Simulation summary

Compound, Space group, System, Functional, Remark, Result, measured
Ba4Hf3O10, No. 139, "wavelength: 355, thickness: 2000, diameter: 50, bias: 3, gap: HSE06, bands: hse06", "HSE06, with r2SCAN's spin-orbit correction", -, calculated energy gap of the photodiode's absorbing layer 5.15 eV, -
C2H2CuN3, No. 2, -, r2SCAN+rVV10, -, effective mass mn* for electrons 5° away from [111] 1.1 m_e; effective mass mn* for electrons 6° away from [1−10] 1.8 m_e; effective mass mn* for electrons 14° away from [11−1] 3.0 m_e, -
Cs4FeSbCl12, No. 123, -, r2SCAN+U+rVV10, -, principal EFG component Vzz at the Sb site -0.67 ×10²¹ V/m²; EFG asymmetry (Sb) 0.00; magnitude of the Sb quadrupole coupling constant 8.84 MHz; highest Sb NQR frequency 2.65 MHz, -
ZnSnP14, No. 62, -, r2SCAN shifted to the HSE06 gap, -, "long-wavelength index of refraction 3.16; high-frequency dielectric constant 9.98; n(589 nm) 3.70; Δn (long-wavelength limit) 0.313; double refraction for 589 nm light 0.498; E_onset (direct absorption, α = 1/μm) 2.10 eV", -
ordered CdTe0.2S0.8, No. 160, -, HSE06 + SOC, -, ni at 300 K 1e+16 per cm³; ni at 600 K 5.3e+17 per cm³; ni at 900 K 2.6e+18 per cm³, -
C12H12N2O2, No. 15, -, r2SCAN+rVV10, -, number of electrons in occupied 2p states per C atom 2.8; centroid of the occupied C 2p PDOS (E_VBM = 0) -5.13 eV; number of electrons in occupied 1s states per H atom 0.7; centroid of the occupied H 1s PDOS (E_VBM = 0) -5.60 eV; number of electrons in occupied 2p states per O atom 4.5; centroid of the occupied O 2p PDOS (E_VBM = 0) -2.50 eV, -
quadruple perovskite SrCu3Fe4O12, -, -, r2SCAN+U, -, largest local spin moment inside an integration sphere 3.85 μB; ΔE (lowest non-altermagnetic order minus lowest altermagnetic order) -2.5 meV per magnetic atom, -
Si0.57H0.43 glass (density 1.706 g/cm³), -, -, r2SCAN+rVV10, a learned potential made the glass, Cahill-Watson-Pohl minimum thermal conductivity at T = 300 K 0.93 W m⁻¹ K⁻¹; Cahill–Pohl κ_min(T → ∞) 1.0 W m⁻¹ K⁻¹; longitudinal speed of sound 5.52 km/s; transverse sound velocity 3.21 km/s, -
Ni2VAl, No. 225, -, r2SCAN meta-GGA, -, upper limit of the phonon spectrum 358 1/cm; phonon band centre 197 1/cm; Debye temperature from the first moment of the phonon density of states 378 K; largest phonon band gap 74 1/cm; vibrational energy at 0 K 36.6 meV per atom; constant-volume specific heat capacity at 298 K 0.467 J/(g K), "Debye temperature = 358 K (calorimetric, low-temperature specific heat)"
Ti4AlGe6Si, I-4m2, -, r2SCAN meta-GGA, -, ratio of absorption cross-section to particle volume for a small sphere suspended in water at wavelengths of 400 to 700 nm 9.2 μm²/μm³; ratio of absorption cross-section to particle volume for a small sphere suspended in water at wavelengths of 700 to 1350 nm 3.6 μm²/μm³, -
BaGa4O7, No. 176, 300 K, r2SCAN meta-GGA, -, phonon thermal conductivity along the a axis 5.9 W m⁻¹ K⁻¹; lattice contribution to the b-axis thermal conductivity 5.9 W m⁻¹ K⁻¹; lattice part of the thermal conductivity along c 5.6 W m⁻¹ K⁻¹, -
Sr7Hf(BO3)6, R-3, "Hf 4f core level, reference: hafnium, in space group 194", r2SCAN meta-GGA, -, VBM-referenced binding energy (BE) 14.81 eV; BE shift 0.61 eV; core-level binding energy shift due to initial-state effects -1.70 eV; screening correction to the initial-state core-level shift 2.31 eV, -
Ta3V3Ir2, No. 25, 193Ir Mössbauer spectrum, r2SCAN meta-GGA, -, average isomer shift relative to Ir metal 1.84 mm/s, -
CoNbF6, No. 7, -, r2SCAN+U, -, net magnetic moment μ 0.00 μ_B/atom, -
As2Te2Se, No. 14, -, r2SCAN+rVV10, -, calculated smallest valence-to-conduction band separation at the same k-point 0.78 eV, -
Ti2CrCo, No. 123, -, r2SCAN meta-GGA, -, mean imaginary part of the interband dielectric function from 800 to 2500 nm 27, -
Sc2Ru2C3, No. 12, -, r2SCAN meta-GGA, -, calculated band gap 0.00 eV, -
LaTa2Ir2, No. 139, -, r2SCAN meta-GGA, -, color coordinate L* 76; CIE a* -1; CIE b* 3; CIELAB chroma C* 3, -
Na2BePH, No. 11, -, r2SCAN meta-GGA, -, electron DOS mass mde 2.4 m_e; effective density of states at the conduction band edge at 300 K 9.5e+19 per cm³; ΔE to next CB 0.00 eV; hole mass 1.4 m_e; hole density-of-states effective mass 3.3 m_e; Nv at 300 K 1.5e+20 per cm³, -
ordered Hg0.25Cd0.75Te, No. 115, -, r2SCAN+rVV10, without LO-TO splitting, maximum zone-center phonon frequency (no LO-TO splitting) 157 1/cm, -
Pt2CuAl, Pmmm, -, DFT (PBEsol), doubtful, average Fermi velocity 8.393 10⁵ m/s, -
CaCoGa6, No. 123, -, r2SCAN meta-GGA, -, wavelength at the reflectance minimum 710 nm; R_min at the reflectivity dip 45 %, -
Na4CoPoO6, No. 13, -, r2SCAN+U, -, Co local moment 2.62 μB, -
C8H15NO2, P-1, -, r2SCAN+rVV10, -, "B/G ratio 1.94; speed of sound (longitudinal) 4.58 km/s; vt 2.53 km/s; vm 2.82 km/s; Debye temperature (ΘD) 433 K; κL,min 1.4 W m⁻¹ K⁻¹", -
YCr2S4, No. 74, -, r2SCAN shifted to the HSE06 gap, -, "n (E ∥ a, λ = 589 nm) 3.36; refractive index nb at 589 nm 3.45; index of refraction along c at a wavelength of 589 nm 2.77", -
Ba2Sr2Pt, No. 123, -, r2SCAN meta-GGA, -, D(EF) 0.72 per eV per atom, -
CS2, No. 136, -, rVV10, without LO-TO splitting, maximum zone-center phonon frequency (no LO-TO splitting) 1478 1/cm, CS2 (Cmce): highest zone-centre phonon = 1530 cm⁻¹ (ATR infrared)
NbAu2, No. 191, "zirconium at the gold position, x_Zr = 8.33%", r2SCAN meta-GGA, -, length of lattice vector a 4.704 Å; lattice constant c 2.759 Å; mean dopant-site bond length (CN = 11) 2.933 Å; lattice volume change on a per-atom basis 2.496 %, -
AgTi3Te6, No. 148, -, r2SCAN+rVV10, -, mean Ag Bader volume 19.2 Å3; mean Ti Bader volume 11.2 Å3; mean Te Bader volume 35.5 Å3, -
Sc5MgZr4, No. 123, -, r2SCAN meta-GGA, -, V/N 23.8 A^3/atom, -
Ba3Sn2Ge4, No. 12, -, r2SCAN meta-GGA, -, principal EFG component Vzz at the Sn site -13.0 ×10²¹ V/m²; EFG asymmetry (Sn) 0.20, -
Ba2Ta11Nb4O32, No. 148, random alloy, r2SCAN meta-GGA, -, enthalpy of mixing -3.6 meV per atom; mixing enthalpy interaction parameter -0.060 eV per shared site; net spin magnetic moment per atom 0.02 μ_B/atom; ρ 8.33 g/cm³; unit-cell volume increase over the Vegard value 0.3 %, -